Calculated properties

formula, symmetry, case, functional, remark, result, lab value
BaPt₄As₆, "C2/c, No. 15", -, DFT (r2SCAN), -, root-mean-square displacement of Ba along one axis at 298 K 0.095 Å; root-mean-square displacement of Pt along one axis at 298 K 0.065 Å; root-mean-square displacement of As along one axis at 298 K 0.066 Å, -
Bi(0001) on HfO₂(101) (tetragonal zirconia structure), -, -, r2SCAN+rVV10 with HSE06 band edges, -, n-type SBH 2.34 eV, -
In₆IrO₁₂, "R3̄, No. 148", -, DFT (r2SCAN), -, specific heat capacity at 300 K 0.351 J/(g K), -
Hg₂P₂O₇·2H₂O, "P1̄, No. 2", -, hybrid DFT (HSE06), -, calculated minimum direct energy gap 3.85 eV; calculated E_g (with SOC) 3.74 eV; calculated E_g^dir (with SOC) 3.82 eV, -
SrGa₂Te₄, "Cccm, No. 66", -, "HSE06 with spin-orbit coupling where it matters, averaged at 300 K, over all directions", -, avg. m_h* at the HSE06 level 0.46 m_e, -
alpha-quartz SiO2, P3221, +6.75% shear strain between [1-100] and [0001], PET-OMAD-S (machine-learned potential), without LO-TO splitting, maximum zone-center phonon frequency (no LO-TO splitting) 1151 cm⁻¹, "unstrained SiO2 (P3221): highest zone-centre phonon = 1157 cm⁻¹ (1.5 K, infrared reflectivity fit)"
Hf4CuP, P4/mcc, -, DFT (r2SCAN), -, bare intraband plasma frequency ħω_p 3.26 eV; unscreened plasma energy (minimum over polarisation directions) 2.80 eV; localized surface plasmon resonance quality factor −ε_1/ε_2 at 633 nm 0.07; solar absorptance α_s (opaque) 41 %; daylight transmittance of a 10 nm film 24 %; average interband contribution to Im(ε) in the 800–2500 nm range 42, -
Er₂TeS₂, "Immm, No. 71", -, r2SCAN+rVV10, -, "aa component of the lattice thermal conductivity tensor at 300 K (BTE with r2SCAN force constants) 5.12 W/m·K; b-axis lattice thermal conductivity at 300 K from the Boltzmann transport equation with r2SCAN 4.78 W/m·K; κ_ph ∥ c (300 K, BTE, r2SCAN) 2.65 W/m·K; phonon MFP at 50% of cumulative κ_L at 300 K from the Boltzmann transport equation with r2SCAN 18.8 nm; isotropic average of the lattice thermal conductivity tensor at 300 K without isotopic disorder (phonon Boltzmann equation, r2SCAN meta-GGA) 4.24 W/m·K; 4ph scattering rate Γ_4ph normalised by the total rate for heat-carrying modes at 300 K (BTE with r2SCAN force constants) 25.5 %", -